DFT results

* GeSU [P4/nmm]: DFT-r2SCAN density 8.97 g/cm³; vs measured: density = 9.43 g/cm³ (tetragonal, X-ray density)
* As$_3$LaY$_2$ [P$\bar{3}$m1]: r²SCAN+rVV10 elastic constant (C11) 144 GPa, elastic constant (C12) 39.3 GPa, elastic constant (C13) 53.0 GPa, elastic constant (C33) 133 GPa, elastic constant (C44) 66.3 GPa, elastic constant (C14) 18.9 GPa
* Co$_2$Mn$_3$ [C2/c]: DFT-PBEsol shortest distance between two atoms 2.375 Å
* La2NiRuO6 [P21/c]: r²SCAN+U volume 12.3 Å³ per atom; vs measured: volume = 12.25 Å³/atom (diffraction)
* AgTe$_2$Y [P$\bar{4}$2$_1$m], antimony atom occupying a tellurium lattice site (Sb$_{\mathrm{Te}}$): r²SCAN+rVV10 with HSE06 band edges transition level above valence band (0/-1) 0.02 eV, transition level below conduction band (0/-1) 1.43 eV
* Ba4IrBr4 [C2/m]: r²SCAN+rVV10 daylight through a 10 nm film 74 %, width of hyperbolic range 0.70 eV, mean interband ε2 from 800 to 2500 nm 1.8
* Cu$_4$VZn$_5$ [P4/mmm]: DFT-r2SCAN magnetic moment 0.00 μB per atom
* Cl$_6$Rb$_2$Zr [R$\bar{3}$], (11$\bar{2}$0) in-plane biaxial strain of +3.6%: vdW-DF-cx (remark: doubtful) calculated smallest direct gap 3.366 eV